| formula | space group | system | functional | remark | result | lab value |
|---|---|---|---|---|---|---|
| Sr-Pt-Ga-Sn compound Sr2Pt3Ga4Sn | P-4m2 | - | HSE12s | - | density of states within about 0.4 eV of the Fermi level 0.400 states/eV per atom | - |
| Pb4Cu4TeSSe4 | P-1 | +2.4% biaxial strain in the (100) plane | HSE06 | - | calculated band gap 0.59 eV | - |
| Hf-Ir-Au compound HfIrAu | I4mm | 193Ir Mössbauer spectrum | r2SCAN | - | isomer shift against Ir metal (Ir) 0.33 mm/s | - |
| Cr2MoO8 (chromium molybdenum oxide) | Cmm2 | - | r²SCAN+U+rVV10 | - | electrons per atom (filled shells, Cr 3d) 3.9; band centre from the valence band top (filled shells, Cr 3d) -4.25 eV; electrons per atom (filled shells, Mo 4d) 3.3; band centre from the valence band top (filled shells, Mo 4d) -4.86 eV; electrons per atom (filled shells, O 2p) 4.7; band centre from the valence band top (filled shells, O 2p) -3.44 eV | - |
| SiGe (001) covered by TaPt2 | - | - | r²SCAN with HSE06 band edges | this method failed its lab check | electron barrier 0.79 eV; hole barrier 0.24 eV | - |
| amorphous Si43Y26Al24B7 oxide | - | - | r²SCAN+rVV10 | a learned potential made the glass | harmonic heat capacity (100 K) 0.231 J/(g K); harmonic heat capacity (150 K) 0.362 J/(g K); harmonic heat capacity (200 K) 0.469 J/(g K); harmonic heat capacity (250 K) 0.556 J/(g K); harmonic heat capacity (300 K) 0.626 J/(g K); harmonic heat capacity (400 K) 0.728 J/(g K) | - |
| Ac2CuO4 (actinium copper oxide) | I4/mmm | - | r²SCAN+U | - | bulk modulus 126 GPa | - |
| ordered Mg0.5Cd0.5O | R3m | - | HSE06 | - | calculated band gap 2.15 eV | - |
| Zr3Pd4Sb4 (zirconium palladium antimonide) | I-42m | - | r2SCAN | - | net moment 0.00 μB/atom | - |
| ordered EuS0.25Te0.75 | C2/m | - | MACE-MPA-0 (machine-learned potential) | - | bulk modulus 41 GPa | - |
| La-Rh-Sn compound LaRh2Sn2 | I4/mmm | - | r2SCAN | - | electrons per atom (filled shells, La 5d) 2.0; band centre from the Fermi level (filled shells, La 5d) -2.37 eV; electrons per atom (filled shells, La 4f) 0.2; band centre from the Fermi level (filled shells, La 4f) -1.77 eV; electrons per atom (filled shells, Rh 4d) 8.4; band centre from the Fermi level (filled shells, Rh 4d) -2.61 eV | - |
| Y-Fe-In compound YFeIn5 | P4/mmm | - | WC | not the ground state | density of states within about 0.2 eV of the Fermi level 0.739 states/eV per atom; spin polarisation near the Fermi level -46.31 %; largest spin moment on one atom 1.606 μB | - |
| MgCd3O4 | Pmmm | F on O's site, site 1e at 0 0.5 0, in the growth that favours it most | r²SCAN with HSE06 band edges | further charges may be stable; Its formation energy is below zero at every Fermi level, so either the crystal takes up this defect in bulk, or a competing phase that would limit it isn't listed | formation energy with Fermi level in mid gap -0.92 eV | - |
| Rb6SeBr2Cl2 | C2/m | - | HSE06 | - | calculated band gap 2.46 eV | - |
| Y2Cl3 (yttrium chloride) | C2/m | at a temperature of 600 K | r²SCAN+rVV10 | - | median speed (heat carriers along the best direction) 1.9 km/s; median lifetime (heat carriers along the best direction) 4.2 ps | - |
| CsCdPuCl6 | Imma | - | r²SCAN+U | - | nearest neighbours (Cd–Cl) 2.51 Å; nearest neighbours (Pu–Cl) 2.72 Å; nearest neighbours (Cs–Cl) 3.41 Å | - |
| Zn2SnO4 (zinc tin oxide) | P4_122 | at a temperature of 300 K | r2SCAN | - | lattice thermal conductivity 9.6 W/(m K); isotopically pure lattice thermal conductivity 9.7 W/(m K); lattice thermal conductivity in 100 nm grains 4.2 W/(m K); lattice thermal diffusivity 3.4 mm²/s; isochoric heat capacity 2.81 MJ/(m³ K); heat capacity weighted anharmonic linewidth percent of frequency 2.2 | - |
| PdCu2 | P-3m1 | - | HSE06 | - | density of states within about 0.2 eV of the Fermi level 0.296 states/eV per atom; mean Fermi velocity 9.639 10⁵ m/s | - |
| Rb2CaZnF6 (rubidium calcium zinc fluoride) | Fm-3m | - | r²SCAN shifted to the HSE06 gap | - | refractive index at long wavelengths 1.47; electronic permittivity 2.15; refractive index at 589 nm 1.47; Abbe number 110; onset of direct absorption at 1 per μm 8.95 eV; calculated onset above band gap 0.95 eV | - |
| wülfingite (Zn(OH)2) | - | - | r2SCAN | - | energy of formation -1.28 eV/atom | formation enthalpy -641.9 kJ/mol, or -1.331 eV/atom (single crystal, 298 K) |
| KLaPbF6 (potassium lanthanum lead fluoride) | P3 | - | r²SCAN+rVV10 | doubtful | volume 15.2 Å³/atom | - |
| ErSiS | P3m1 | - | r2SCAN | - | width of the hyperbolic range of photon energy 0.00 eV; chroma C* 26; lightness L* 59; redness a* 25; yellowness b* 7; least plasma energy over polarisations 1.82 eV | - |
| Ni-Ga compound Ni7Ga3 | C2/m | - | r2SCAN | - | states at the Fermi level per eV per atom of its element (Ni 3d) 0.59; states at the Fermi level per eV per atom of its element (Ga 4s) 0.039; states at the Fermi level per eV per atom of its element (Ga 4p) 0.14 | - |
| CoAuS2 (cobalt gold sulfide) | P6_3/mmc | p-type conduction | r²SCAN + SOC | The undoped crystal's own electrons and holes change the coefficient by 10 μV/K or more up to 10¹⁹ per cm³ at 600 K and up to 10²⁰ at 900 K, and the second set's often at heavier doping and lower temperature too. Those values, of which some even have their sign reversed, hang on the gap, and on giving electrons and holes the same relaxation time. r2SCAN usually makes a gap too narrow. HSE06 gives these bands a gap of 1.17 eV | Seebeck coefficient at 600 K (doping 1e+19 per cm³) 333 μV/K; Seebeck coefficient at 600 K (doping 1e+20 per cm³) 227 μV/K | - |
| In3GaAl3As7 (indium gallium aluminum arsenide) | R3m | - | PBEsol | - | elastic Debye temperature 297.2 K | - |
| Cr2P2O7 | P2_1/c | - | r2SCAN | doubtful | hole mass (harmonic mean over directions) 6.530 m_e | - |
| ZrMoO4 | I41/amd | - | r2SCAN | - | largest atomic moment 1.25 μB; magnetisation 0.00 T; lead of parallel spins over the best other order -3 meV per magnetic atom | - |
| LaLuCo2Si2 | Imma | - | r2SCAN | doubtful: two programs disagree under PBEsol | lattice constant c 14.99 Å | - |
| Ti-Cr compound Ti2Cr | I4/mmm | - | r2SCAN | - | states at the Fermi level per eV per atom of its element (Ti 3d) 0.52; states at the Fermi level per eV per atom of its element (Cr 3d) 0.23 | - |
| LiSbF6 | R-3 | at a temperature of 300 K | r2SCAN | - | cubic forces at classical thermal displacements percent of harmonic 17; four phonon percent of heat carrying phonons scattering 15; tunnelling percent of conductivity 17 | - |
| Yb-Pd-Tl compound YbPdTl | P-62m | - | r2SCAN | - | volume 22.4 Å³/atom | volume 22.35 Å³/atom (diffraction) |
| Ti-Ru compound Ti2Ru | P-3m1 | - | r²SCAN+rVV10 | - | energy of formation -0.54 eV/atom | - |